| Compound | Symmetry | System | Theory | Volume [Å3/atom] | measured |
|---|---|---|---|---|---|
| K2In2Te3 | C2/m | - | r2SCAN+rVV10 | 37.2 | - |
| Rb$_2$NaAl$_3$F$_{12}$ | R$\bar{3}$m | - | r2SCAN | 13.9 | Rb2NaAl3F12 (P21/m): volume 13.57 Å³/atom (diffraction) |
| Y2CoTi2N5 | Cm | - | r2SCAN | 11.3 | - |
| LiIr5Be6 | Immm | - | r2SCAN | 10.7 | - |
| YCdAl | P6$_3$/mmc | - | PBEsol | 22.1 | - |
| V | Pmma | - | r2SCAN | 13.4 | V (Im-3m): volume 13.85 Å³/atom (diffraction) |
| Cu2AgNi3O6 | C2/m | - | PBEsol | 9.7 | - |
| Mg$_2$ZnSe$_2$S | Cmc2$_1$ | - | r2SCAN | 23.8 | - |
| MgCd$_2$HgSe$_4$ | Pmm2 | - | PET-OMAD-S+D3(BJ) (machine-learned potential) | 26.9 | - |
| CuAlSnSe4 | I-4 | -1% biaxial strain in the (001) plane | HSE06 | 25.1 | - |
| LaGa$_3$Al$_2$ | P$\bar{3}$m1 | - | PBEsol | 19.6 | - |
| RbScMnCl$_6$ | P312 | - | r2SCAN+rVV10 | 29.2 | - |
| Cu0.375Ag0.625AlS2 | I-42d | random alloy | r2SCAN | 20.1 | - |
| Cs$_2$ReCl$_4$F$_2$ | C2/m | - | r2SCAN+rVV10 | 26.0 | - |
| In$_4$Ga$_2$Se$_5$S | P3m1 | under 8 GPa pressure | rev-vdW-DF2 | 23.3 | - |
| Li$_5$CuO$_4$ | C2/m | - | HSE06 | 9.4 | - |
| GdB6 | Pm-3m | - | r2SCAN | 9.8 | volume 9.93 Å³/atom (diffraction) |
| Sc$_3$Zr$_5$Si$_3$P$_5$S$_{32}$Cl$_2$ | P1 | - | r2SCAN+rVV10 | 22.7 | - |
| BaTaN$_2$ | R$\bar{3}$m | - | PET-OMat-S (machine-learned potential) | 14.8 | - |
| Ti$_5$V(PO$_4$)$_6$ | P1 | - | r2SCAN+U | 12.2 | - |
| Nb$_2$N$_2$SO | P$\bar{1}$ | - | LDA | 11.8 | - |
| cubic distrontium silicide | Fm$\bar{3}$m | - | PBEsol | 35.8 | Sr2Si (Pnma): volume 33.35 Å³/atom (diffraction) |
| LaMnNi$_2$ | R$\bar{3}$m | - | r2SCAN | 18.4 | - |
| Rh$_2$PdAl$_8$ | P$\bar{1}$ | - | r2SCAN | 15.1 | - |
| C$_2$H$_{20}$CdN$_6$O$_{12}$S$_2$ | P$\bar{1}$ | - | r2SCAN+rVV10 | 8.6 | - |
| Cs$_2$CaPuI$_6$ | Fm$\bar{3}$m | - | r2SCAN+rVV10 | 47.6 | - |
| CsSrNp2O7 | P4/mmm | - | r2SCAN | 18.1 | - |
| CaSc$_2$Pt$_3$ | P4/mmm | +3% strain applied along the [001] axis | MACE-MPA-0 (machine-learned potential) | 19.3 | - |
| PtPdNi2 | Cmmm | - | HSE06 | 13.7 | - |
| LaY2Pt9 | R-3m | - | r2SCAN | 18.6 | - |
| Ra2MgH2S2 | Pnma | - | HSE06 | 24.8 | - |
| Ta$_2$CdC | P$\bar{3}$m1 | - | r2SCAN | 15.5 | - |